Computed values

We ran r²SCAN+rVV10 on monoclinic Ca3U2O9 (space group #15) and found that its ΔE_f is -3.37 eV/atom.

We ran SevenNet-l3i5 (machine-learned potential) on rhombohedral W3Re2 (space group #166) and found that its lowest optical-branch frequency at the BZ center (negative for an imaginary mode) is 106.4 cm-1.

We ran a learned potential, on a structure that the potential relaxed and DFT didn't on monoclinic KBi2FeO6 (space group #9) and found that its volume of the MLFF-optimized structure without DFT optimization is 13.28 A^3/atom, its energy of formation ΔE_f from a machine-learned interatomic potential at the geometry optimized with that potential rather than DFT is -1.314 eV/atom and its machine-learned force field energy above the hull of competing phases (MLFF-optimised geometry, not optimised by DFT) is 51 meV per atom.

We ran DFT-PBEsol on tetragonal ZrGeTe (space group #129) and found that its calculated energy gap is 0.00 eV. In the lab, it shows a band gap of 0 eV (tetragonal ZrSiS-type (PbFCl-type), metallic, no gap).

When monoclinic AgPd2Br5 (space group #15) is calculated with r²SCAN+rVV10, the crystal density is 5.65 g/cc, the formation energy with respect to competing phases is 49 meV per atom and the E_coh per atom is 2.79 eV/atom.

When GaAlN2 (space group P3m1) is calculated with HSE06@PBE, the calculated energy gap is 4.10 eV.

When hexagonal MoP (space group #187) (-0.8% [0001] uniaxial strain) is calculated with PET-OMAD-S (machine-learned potential), the E_strained − E_unstrained is 0.714 meV per atom and the axial stress under uniaxial loading (tensile positive) is -2.068 GPa.

When Cs2Ge2O3 (space group R-3m) is calculated with DFT-HSE06, the calculated E_g^dir is 1.90 eV.

We ran DFT-r2SCAN on trigonal MgTi2NH (space group #156) and found that its magnetization M is 0.00 Bohr magnetons per atom.

When a sheet of monoclinic GeAs (space group C2/m) (2 layers) is calculated with DFT (LDA) (remark: doubtful), the cleavage energy is 0.45 J/m^2.

We ran DFT-r2SCAN on cubic Ba2FeOsO6 (space group #225) and found that its crystal density is 7.88 g/cc and its E_coh per atom is 5.60 eV/atom.

We ran DFT-PBE on Na3AgBr4 (space group Pm-3m) (remark: doubtful) and found that its hole effective mass (harmonic mean over directions) is 0.628 m₀.

We ran PW91 on wurtzite AlN and found that its calculated minimum vertical band gap is 4.211 eV. Experiment gives it a band gap of 6.05 eV (2H, direct).

We ran r²SCAN+U on Li2CoSiO4 (space group I-4) and found that its crystal density is 3.33 g/cc and its formation energy with respect to competing phases is 21 meV per atom.

We ran DFT-r2SCAN on CoBeAs (space group Pnma) and found that its crystal density is 6.92 g/cc, its E_coh per atom is 3.78 eV/atom and its total DOS at the Fermi energy is 0.374 per eV per atom.

We ran DFT-r2SCAN on Pb2GaNbO6 (space group Amm2) and found that its crystal density is 8.68 g/cc, its formation energy with respect to competing phases is 38 meV per atom and its E_coh per atom is 5.25 eV/atom.